Crystal; Symmetry; Case; Method; Result; experiment
Ca4AsPO; I4mm, #107; -; r2SCAN; highest polar longitudinal frequency 487 cm-1; -
Ta2V4O9; P-3c1, #165; -; r²SCANh; calculated band gap 1.89 eV; -
Fe2Pt6Au; C2/m; -; r2SCAN; volume 15.0 Å³/atom; -
CuCoGaO4; Imma; at 300 K; r²SCAN+U; "median free path (heat carriers) 170 nm; median speed (heat carriers) 3.8 km/s; median lifetime (heat carriers) 41 ps"; -
NbMoPS2; Pnma, #62; -; r2SCAN; energy of formation -1.01 eV/atom; -
NiGa2SnO6; R3, #146; -; r²SCAN+U; "shear modulus 88.2 GPa; Young's modulus 231 GPa; Poisson ratio 0.31; density 6.61 g/cm³; hydrostatic bulk modulus 203 GPa; universal anisotropy index 0.24"; -
GdBiO3; R-3, #148; -; HSE06; "calculated least direct gap 3.89 eV; calculated band gap with spin-orbit coupling 3.68 eV"; GdBiO3 (fluorite-type cubic, Fm-3m): band gap = 2.25 eV (powder, UV-Vis diffuse reflectance)
tetragonal strontium molybdate; -; -; a search for hops corrected in HSE06 (with a learned potential, which alone relaxed some or all structures); migration barrier for interstitial H along the easiest path, by HSE06 0.346 eV; -
Cu6In; R-3, #148; -; r2SCAN; states at the Fermi level 0.31 per eV per atom; -
TiSbS2; C2/c, #15; -; r2SCAN; "wavelength (dip in reflectance) 410 nm; reflectance (dip in reflectance) 34 %"; -
Ag6SbBr12; R-3, #148; -; r²SCAN+rVV10; "nearest neighbours (Ag–Br) 2.62 Å; nearest neighbours (Sb–Br) 2.74 Å"; -
YMgAlGe2; P3m1; -; r2SCAN; "unscreened plasma energy of free electrons 1.77 eV; least unscreened plasma energy over polarisations 1.46 eV; lowest plasmon 14.78 eV; sunlight absorbed by an opaque piece 53 %; daylight through a 10 nm film 26 %; width of hyperbolic range 0.00 eV"; -
LaYW2C3; Cm, #8; -; r2SCAN; resistivity times mean free path along worst axis 42.4 ×10⁻¹⁶ Ω m²; -
KTaN2; I-42d, #122; -; r2SCAN; r2SCAN gap without the coupling 3.07 eV; KTaN2 (Pbca): band gap = 2.5 eV (powder, diffuse reflectance)
NaCaBr2Cl; Cmcm; -; r²SCAN+rVV10; "electron density of states mass 1.0 m_e; effective density of conduction states at 300 K 2.6e+19 per cm³; distance to the next conduction band 0.08 eV; hole mass 2.0 m_e; hole density of states mass 2.0 m_e; effective density of valence states at 300 K 6.9e+19 per cm³"; -
BaSrCu2Se2F2; P4mm; Cu vacancy, in the growth that favours it most; r²SCAN with HSE06 band edges; formation energy with Fermi level in mid gap -0.59 eV; -